Q: What does GFN1-xTB (tight binding) give for ordered Si₀.₅Sn₀.₅ (R-3m)?
A: The lowest optical phonon frequency at Γ (imaginary shown as negative) is 19.99 cm⁻¹.

Task: estimate the PBEsol result for Cu₂Co₃Fe (P2/m).
Answer: lowest optical phonon frequency at Γ (imaginary shown as negative) 93.02 cm⁻¹

Q: What does PBEsol give for YBS₃ (C2/m)?
A: The lowest optical phonon frequency at Γ (imaginary shown as negative) is 108.0 cm⁻¹.

Task: estimate the HSE06 result for AlFeCo₂ (Fm-3m) (-3.6% uniaxial deformation along [001], cell otherwise fixed).
Answer: lowest optical phonon frequency at Γ (imaginary shown as negative) 251.2 cm⁻¹

Q: What does PBEsol give for RuCaO₄ (I4₁/a)?
A: The lowest optical phonon frequency at Γ (imaginary shown as negative) is 41.90 cm⁻¹.

Q: What does WC give for AuRb₂Br (Cmcm) (cell parameters taken from Rb₂AuCl)?
A: The lowest optical phonon frequency at Γ (imaginary shown as negative) is 18.67 cm⁻¹.

Q: What does MACE-MPA-0 (machine-learned potential) give for Sc2Se (P4/nmm) (on the lattice of Sc2S)?
A: The lowest optical phonon frequency at Γ (imaginary shown as negative) is 75.24 cm⁻¹.

Task: estimate the HSE06 result for Ba2VO4 (I4/mmm) (+1% biaxial strain in the (100) plane).
Answer: lowest optical phonon frequency at Γ (imaginary shown as negative) -141.4 cm⁻¹

Q: What does HSE06 give for ZnTi₂N MAX phase ((0001) plane strained biaxially by +2%, remaining dimensions unchanged)?
A: The lowest optical phonon frequency at Γ (imaginary shown as negative) is 83.33 cm⁻¹.

Q: What does r2SCAN give for CaSrBaAs₂ (Cmc2₁)?
A: The lowest optical phonon frequency at Γ (imaginary shown as negative) is 54.19 cm⁻¹, the direction-averaged lattice contribution to the thermal conductivity at room temperature is 1.227 W/(m K) and the average lattice thermal conductivity of the isotopically pure crystal at room temperature is 1.234 W/(m K).

Q: What does optB88-vdW give for Cu₃Hf (Pm-3m)?
A: The lowest optical phonon frequency at Γ (imaginary shown as negative) is 55.01 cm⁻¹.

Q: What does PBEsol give for ordered TiSi₀.₅Ge₀.₅ (Cmmm)?
A: The lowest optical phonon frequency at Γ (imaginary shown as negative) is 63.72 cm⁻¹.

Q: What does PBEsol give for KSeO₂F (P2₁/m)?
A: The lowest optical phonon frequency at Γ (imaginary shown as negative) is 45.80 cm⁻¹.

Q: What does PBEsol give for AuIn2SnBi (P3m1)?
A: The lowest optical phonon frequency at Γ (imaginary shown as negative) is 50.90 cm⁻¹.

Q: What does PBEsol give for BiInRbH (P3m1)?
A: The lowest optical phonon frequency at Γ (imaginary shown as negative) is 62.00 cm⁻¹.

Task: estimate the MACE-MPA-0 (machine-learned potential) result for C40 TaGe₂ (under +2.25% shear between [0001] and [1-100]).
Answer: lowest optical phonon frequency at Γ (imaginary shown as negative) 103.5 cm⁻¹

Q: What does HSE06 give for Al₃Fe₂ (P-3m1) (cell parameters taken from Fe₂Ga₃)?
A: The lowest optical phonon frequency at Γ (imaginary shown as negative) is 20.81 cm⁻¹.

Q: What does optPBE-vdW give for CdAs2 (I4122) (-1.5% biaxial strain in the (110) plane)?
A: The lowest optical phonon frequency at Γ (imaginary shown as negative) is 41.84 cm⁻¹.

Q: What does PBEsol give for CuGaCl4 (I-4)?
A: The lowest optical phonon frequency at Γ (imaginary shown as negative) is 53.11 cm⁻¹, the ε∞ (isotropic average) is 3.391, the polarization-averaged long-wavelength refractive index is 1.841 and the optical anisotropy Δn (ne − no) is 0.082.

Task: estimate the MACE-MPA-0 (machine-learned potential) result for MnW₃Ta₂ (R-3m) (cell parameters taken from Ta₂V₃Mn).
Answer: lowest optical phonon frequency at Γ (imaginary shown as negative) 93.19 cm⁻¹

Experiment gives unstrained Ti3Sr4O10 (I4/mmm) an electronic permittivity of 4.7 (powder, infrared reflectivity fit).
Task: estimate the PBEsol result for Ruddlesden–Popper Ti₃Sr₄O₁₀ (+1% (001) biaxial strain).
Answer: lowest optical phonon frequency at Γ (imaginary shown as negative) -94.33 cm⁻¹, ε∞ (isotropic average) 5.652, polarization-averaged long-wavelength refractive index 2.377 and optical anisotropy Δn (ne − no) -0.036

Task: estimate the HSE06 result for Mn (R-3m) (pressurized to 15 GPa).
Answer: lowest optical phonon frequency at Γ (imaginary shown as negative) 54.71 cm⁻¹

Task: estimate the rev-vdW-DF2 result for Li2HfCl6 (R-3).
Answer: lowest optical phonon frequency at Γ (imaginary shown as negative) 90.03 cm⁻¹

Task: estimate the HSE06 result for L10 IrNb (-1.5% uniaxial deformation along [100], cell otherwise fixed).
Answer: lowest optical phonon frequency at Γ (imaginary shown as negative) 154.7 cm⁻¹